DFT results

1. WTe₃Se₈ (R3̄m), under 1 GPa: HISS (remark: doubtful) mean density of states in a window of roughly ±0.4 eV centred on E_F 0.278 states/eV per atom
2. MgNiCo₃O₈ (R3̄m): r2SCAN+U V_zz at the Mg nucleus 0.75 ×10²¹ V/m², electric field gradient asymmetry η at the magnesium nucleus 0.00, Mg quadrupolar coupling constant C_Q (absolute value) 3.59 MHz, frequency of the uppermost Mg NQR line 1.08 MHz, V_zz at the Ni nucleus -1.24 ×10²¹ V/m², electric field gradient asymmetry η at the nickel nucleus 0.00
3. ordered Hf₀.₂Zr₀.₈Fe (P4/mmm): DFT-r2SCAN shear modulus 61.3 GPa, Young's modulus of elasticity 159 GPa, ν 0.29, mass per unit volume 8.55 g cm⁻³, hydrostatic bulk modulus 129 GPa, universal anisotropic index 0.81
4. BaGaAl (P4/nmm): DFT-r2SCAN (remark: metallic, and in good metals electrons carry most of the heat) ratio of bulk to shear moduli (K/G) 1.18, speed of longitudinal sound waves 3.51 km s⁻¹, speed of sound (transverse waves) 2.21 km s⁻¹, average acoustic velocity 2.43 km s⁻¹, characteristic Debye temperature Θ 239 K, κ_ph,min 0.48 W m-1 K-1
5. L10 iron platinum: DFT-r2SCAN ΔV_ZP/V_static 0.38 % of volume, average atomic volume at 300 K 14.07 Å3/atom, mass density at 300 K 14.81 g cm⁻³, static bulk modulus B_0 216 GPa, bulk modulus at 0 K 213 GPa, bulk modulus at 300 K 206 GPa [measured: volume = 13.70 Å³/atom (diffraction); FePt (L1_0 tetragonal, P4/mmm): bulk modulus = 231 GPa (300 K, high-pressure synchrotron powder XRD); FePt (tetraferroplatinum, P4/mmm): density = 15.07 g/cm³]
6. In₂Ga₄Te₅Se, neutral Se-on-Te antisite (site 5 of 5) in a sheet, 36-atom simulation cell: HSEsol calculated widest gap in the density of states around E_F 2.099 eV, calculated energy gap between occupied and unoccupied states 2.099 eV
7. HfRhPt₆ (P4/mmm): r2SCAN+SOC spin-only saturation magnetization μ₀M_s 0.19 T
8. LiLuPtPb (F4̄3m): DFT-r2SCAN number of 6s electrons per lead atom in filled states 1.4, centroid of the occupied Pb 6s PDOS (E_F = 0) -9.61 eV, number of 6p electrons per lead atom in filled states 3.2, centroid of the occupied Pb 6p PDOS (E_F = 0) -3.24 eV